With optB88-vdW, we obtain for PdIr2Si2 in #164 a volume of 15 Å³/atom.
With DFT (r2SCAN), we obtain for AcOCl in P4/nmm a volume of 22 Å³/atom. Experimentally, AcOCl (P4/nmm) has a volume of 21.31 Å³/atom (diffraction).
Calculations on Ag4SiO4 in #86 with DFT (r2SCAN) yield a volume of 15 Å³/atom. In the lab, it shows a volume of 14.75 Å³/atom (diffraction).
With hybrid DFT (HSE06), we obtain for reidite (ZrSiO4) in I41/a a volume of 10 Å³/atom. When ZrSiO4 (I41/a) is measured, the volume is 9.81 Å³/atom (diffraction).